Simulation summary

At the r2SCAN meta-GGA level, NiCrO3 in R-3 shows a volume of 9 Å³ per atom. According to PBE+D3(BJ), ordered Ga₀.₂₅Al₀.₇₅N in P-4m2 (+3% uniaxial strain parallel to [001]) has a volume of 11 Å³ per atom. At the r2SCAN meta-GGA level, ScAuGe in P63mc (+1% biaxial strain in the (0001) plane) shows a volume of 19 Å³ per atom. As measured, unstrained ScAuGe (P63mc) has a volume of 18.34 Å³/atom (diffraction). At the PET-MAD-S 1.6 (machine-learned potential) level, B₂PSb in P-4m2 shows a volume of 15 Å³ per atom. According to DFT (PBEsol), rhombohedral perovskite AlLaO₃ has a volume of 11 Å³ per atom. As measured, it has a volume of 11.05 Å³/atom (diffraction). According to r²SCAN+rVV10, LuAgSe2 in P-421m has a volume of 23 Å³ per atom. At the MACE-MPA-0 (machine-learned potential) level, AlCu in P4/nmm shows a volume of 14 Å³ per atom. In experiments on AlCu (C2/m), the volume is 14.03 Å³/atom (diffraction). At the r2SCAN meta-GGA level, ordered Hf₀.₂₅Zr₀.₇₅N in I4/mmm shows a volume of 12 Å³ per atom.